DFT results

Boltzmann equation in r²SCAN run on chalcopyrite silver gallium ditelluride finished: ratio of coherence conductivity κ_c to total lattice thermal conductivity κ_L at room temperature (BTE with the r2SCAN functional) = 5.00 %, r2SCAN Boltzmann-transport lattice thermal conductivity anisotropy (highest/lowest direction) at room temperature = 1.02, lowest directional κ_L at room temperature (r2SCAN, phonon BTE) = 1.69 W m-1 K-1, average phonon linewidth-to-frequency ratio at room temperature from the Boltzmann transport equation with r2SCAN = 3.11 %, direction-averaged lattice contribution to the thermal conductivity at room temperature from Boltzmann transport theory at the r2SCAN level = 1.70 W m-1 K-1; vs experiment: thermal conductivity 1.7 W/(m K) (polycrystal, 300 K)
Boltzmann equation in r²SCAN run on Sc3AlO6 in Cmc21 finished: ratio of coherence conductivity κ_c to total lattice thermal conductivity κ_L at room temperature (BTE with the r2SCAN functional) = 17.62 %, r2SCAN Boltzmann-transport lattice thermal conductivity anisotropy (highest/lowest direction) at room temperature = 1.77, r2SCAN phonon thermal conductivity κ_ph in the direction of poorest heat conduction at room temperature = 3.19 W m-1 K-1, average phonon linewidth-to-frequency ratio at room temperature from the Boltzmann transport equation with r2SCAN = 2.38 %, direction-averaged lattice contribution to the thermal conductivity at room temperature from Boltzmann transport theory at the r2SCAN level = 4.49 W m-1 K-1